Calculated properties

According to GFN1-xTB (tight binding), ordered In0.5Ga0.5P in P3m1, #156 (uniaxially strained by +2.4% along [0001]) has a volume of 24.4 Å³ per atom.

At the DFT (PBEsol) level, BaSi5 in P6/mmm shows a volume of 19.0 Å³ per atom.

According to DFT (LDA), HfZr3N4 in P-6m2 has a volume of 11.5 Å³ per atom.

According to r²SCAN+rVV10, ordered Ta0.5Nb0.5SCl3 in Cc, #9 has a volume of 24.5 Å³ per atom.

At the DFT (r2SCAN) level, double perovskite Na2TiTeO6 shows a volume of 10.9 Å³ per atom.

According to SevenNet-l3i5+D3(BJ) (machine-learned potential), Sc2GaN3 in I4/mmm has a volume of 10.8 Å³ per atom.

At the DFT (PBE) level, MnGaSi in P4/nmm, #129 shows a volume of 14.1 Å³ per atom.

According to DFT (LDA), L12 ZnPt3 has a volume of 14.2 Å³ per atom. As measured, ZnPt3 (Pm-3m) has a volume of 14.75 Å³/atom (diffraction).

At the PET-OMat-S (machine-learned potential) level, NiAs-type cobaltous sulfide shows a volume of 12.5 Å³ per atom. In experiments on it, the volume is 12.66 Å³/atom (diffraction).

According to r²SCAN+rVV10, K2TeO3 in P-3 has a volume of 19.5 Å³ per atom. In the lab, it shows a volume of 20.11 Å³/atom (diffraction).

According to DFT (PBE), WC-type molybdenum monocarbide has a volume of 10.4 Å³ per atom.

According to r²SCAN+rVV10, CdIn2Sn2 in P-3m1, #164 has a volume of 25.5 Å³ per atom.